- PtAsSe4 (space group C2/m): r2SCAN+rVV10 states at the Fermi level per eV per atom of its element (Pt 5d) 0.27, states at the Fermi level per eV per atom of its element (As 4s) 0.34, states at the Fermi level per eV per atom of its element (As 4p) 0.050, states at the Fermi level per eV per atom of its element (Se 4p) 0.45
- Pt2AgB (space group Cmcm): r2SCAN electrons per atom (filled shells, Pt 5d) 8.9, band centre from the Fermi level (filled shells, Pt 5d) -4.01 eV, electrons per atom (filled shells, Ag 4d) 9.8, band centre from the Fermi level (filled shells, Ag 4d) -4.44 eV, electrons per atom (filled shells, B 2p) 2.4, band centre from the Fermi level (filled shells, B 2p) -5.71 eV
- lanthanum ferrite (space group R-3c): MACE-MPA-0 (machine-learned potential) volume 12.5 Å³/atom; vs lab value: LaFeO3 (Pnma): volume = 12.10 Å³/atom (50 K, diffraction)
- NiGaF6 (space group R-3): r2SCAN lowest optical phonon at the zone centre (negative if imaginary) 152.6 cm⁻¹
- Ca2YSbO6 (space group R-3), calculated at 300 K: r2SCAN frequency below which heat is carried (50%) 65 cm-1, frequency below which heat is carried (90%) 245 cm-1
- LaIn2Pb (space group P4/mmm): r2SCAN interband ε2 (3 eV) 10, interband ε2 (5 eV) 7.1
- FeB-type titanium monoboride: r2SCAN highest phonon frequency 773 cm-1, mean phonon frequency 429 cm-1, Debye temperature of the mean phonon frequency 823 K, widest phonon gap 115 cm-1, zero point energy 79.7 meV/atom, isochoric specific heat at 298 K 0.596 J/(g K); vs lab value: Debye temperature = 662 K (calorimetric, traces of TiB2, low-temperature specific heat)
- Cs3Na2PuBr9 (space group P-3m1): r2SCAN+rVV10 hole mass (in the ab plane) 1.9 m_e
- Sc8C3Se2 (space group C2/m): r2SCAN net magnetic moment 0.08 μB/atom
- Pb6Se5Te (space group P-3m1): MS0 (remark: doubtful) mean electron effective mass 0.14 m_e
- Na2CoP2O7 (space group P-421m), neutral O vacancy, O-rich: r2SCAN+U formation energy 4.44 eV
- Bi2TeO6 (space group P2_1/c): r2SCAN elastic constant (C46) 6.4 GPa
- KC2N2I (space group C2/m), uniaxial [010] strain of -1%: PBEsol theoretical band gap 4.26 eV
- Sr2In2O5(100)/RbMnF3(100) interface: r2SCAN+rVV10 shortest distance across 1.96 Å
- cadmium polonide (space group F-43m): r2SCAN+rVV10 interband ε2 (0.5 eV) 2.8, interband ε2 (0.75 eV) 2.7, interband ε2 (1 eV) 2.8, interband ε2 (1.25 eV) 3.0, interband ε2 (1.5 eV) 3.3, interband ε2 (2 eV) 5.3
- tetragonal cobalt(II) selenide (space group P4/nmm): r2SCAN+rVV10 density 6.19 g/cm³, energy above competing phases 104 meV/atom, cohesive energy 4.02 eV/atom, states at Fermi level 0.74 per eV per atom; vs lab value: CoSe (NiAs type, P63/mmc): density = 7.65 g/cm³; CoSe (P63/mmc): cohesive energy = 721 kJ/mol (heats of formation)